Calculated properties

NiMn2O4 in Fdd2 / r²SCAN+U / heat of formation -1.74 eV atom⁻¹
tetragonal Hg₂GeSiP₄ in I4̄, tetragonal, absolute temperature 600 K / DFT (r2SCAN) / median heat-carrier MFP 38 nm / thermal-conductivity-weighted median phonon group velocity 2.0 km/s / median lifetime of heat-carrying phonons 14 ps
SrAl2Se4 in Cccm / DFT (r2SCAN) / per-axis u_rms of Al at T = 0 K 5.2 pm / per-axis u_rms of Al at T = 300 K 10.2 pm / per-axis u_rms of Se at T = 0 K 4.5 pm / per-axis u_rms of Se at T = 300 K 10.5 pm / per-axis u_rms of Sr at T = 0 K 4.8 pm / per-axis u_rms of Sr at T = 300 K 12.0 pm
film of KMgF₃(110) on ScF₃(110), lattice match 2 / r²SCAN+rVV10 / W_sep 1.82 J/m^2 / minimum interfacial distance 2.00 Å / interface dipole barrier -1.45 eV
AgSbAsO6 in C2/c / DFT (r2SCAN) / theoretical E_g (direct) 0.72 eV / bandgap calculated with spin–orbit coupling (SOC) 0.60 eV
monoclinic potassium phthalimide in P2₁/c, monoclinic / r²SCAN + SOC / bandgap (r2SCAN, SOC included) 3.01 eV
tetragonal Sn₂Ni₂La in P4/nmm, tetragonal, (101) slab, terminated by La over NiSn / DFT (r2SCAN) / surface energy per unit area 1.27 J/m^2
monoclinic EuVP₂O₈ in C2/m, monoclinic / hybrid DFT (HSE06) / theoretical E_g (direct) 0.10 eV
triclinic C₁₂H₂₁NO in P1̄, triclinic / r²SCAN+rVV10 / electric field gradient (EFG) V_zz at oxygen nuclei -16.3 ×10²¹ V/m² / EFG asymmetry parameter η at the O site 0.95 / size of the O NMR quadrupolar coupling C_Q 10.1 MHz / highest-frequency O NQR line 2.70 MHz / electric field gradient (EFG) V_zz at nitrogen nuclei -7.25 ×10²¹ V/m² / EFG asymmetry parameter η at the N site 0.04
monoclinic CuLaSe₂ in P2₁/c, monoclinic, Cu vacancy (V_Cu) / hybrid DFT (HSE06) / (0/-) acceptor level above the valence band 0.02 eV / (0/-) acceptor level below the conduction band 1.71 eV
orthorhombic Tl₄I₃F in Immm, orthorhombic / r²SCAN+rVV10 shifted to the HSE06 gap / n (E ∥ a, λ = 589 nm) 2.53 / refractive index at 589 nm for light polarized along b 2.54 / RI at 589 nm (along c) 2.49
Bi2O2Se in C2/c, interstitial O, in the growth that favours it most / r²SCAN+rVV10 with HSE06 band edges / defect formation energy with E_F halfway between the VBM and CBM 0.74 eV
MgZnTe2 in Pmc21 / r²SCAN+D3(BJ)-ATM / lowest ω_opt(Γ) (< 0 if imaginary) 38.72 cm^-1 / direction-averaged optical dielectric constant 6.171 / long-wavelength refractive index n_∞ averaged over polarisation directions 2.484
orthorhombic Li₂PoO₃ in Cmme, orthorhombic / r²SCAN+rVV10 / m*_h,a 0.88 m₀ / hole effective mass along the c axis 4.1 m₀ / b-axis hole mass m_h,b 8.1 m₀
ordered Hf₀.₅Zr₀.₅O₂ in Pc, monoclinic, F-Mg pair (F_O–Mg_Hf), modeled as an ordered alloy / DFT (r2SCAN) / metastable (0/-) acceptor level above the valence band 0.11 eV
CaMg3Bi3 in R-3 / r²SCAN+rVV10 / C_abs/V of a small sphere in water (400–700 nm) 3.5 μm²/μm³ / C_abs/V of a small sphere in water (700–1350 nm) 10 μm²/μm³
triclinic MgBi₂F₁₂ in P1̄, triclinic / r²SCAN+rVV10 / E_exfol 20.4 meV/Å^2 / E_exf per atom 33 meV/atom / monolayer ionization energy 11.06 eV
ThTe2I2 in C2/m / hybrid DFT (HSE06) / theoretical E_g (direct) 1.49 eV / bandgap calculated with spin–orbit coupling (SOC) 1.32 eV / theoretical E_g^dir (with SOC) 1.35 eV
monoclinic InSr₃O in C2/c, monoclinic / r²SCAN+rVV10 / L* value 71 / colour parameter a* 4 / b* 7 / C* value in CIELAB color space 8
monoclinic AuSbS₃ in P2₁/m, monoclinic / r²SCAN+rVV10 / volumetric mass density 5.74 g/cm^3 / energy relative to the most stable decomposition products 84 meV/atom / E_coh 3.28 eV atom⁻¹
orthorhombic AlGa₂InSb₄ in Amm2, orthorhombic, -2% biaxial strain parallel to (100) / DFT-PBEsol / E_strained − E_unstrained 7.588 meV/atom / direction-averaged in-plane stress σ_ip (positive for tension) -2.041 GPa
BN in F-43m, -1% uniaxial strain along [001] / DFT (LDA) / atomic volume 5.7 Å³/atom; vs observed: unstrained BN (F-43m): volume = 5.91 Å³/atom (diffraction)
Mn3Co4Ge6 in Cmm2 / DFT (r2SCAN) / shortest Co–Ge distance 2.36 Å / shortest Mn–Ge distance 2.51 Å / closest Ge–Ge contact distance 2.59 Å
orthorhombic Ir₂Ho₃Ge₃ in Cmcm, orthorhombic / DFT (r2SCAN) / plasma energy ħω_p 3.06 eV / rms Fermi velocity ⟨v_F²⟩^(1/2) 4.50 ×10⁵ m/s / product of resistivity and mean free path 25.4 ×10⁻¹⁶ Ω m² / minimum unscreened plasma frequency 2.42 eV / ω_p,max 4.01 eV / ρλ along the most favorable axis 17.0 ×10⁻¹⁶ Ω m²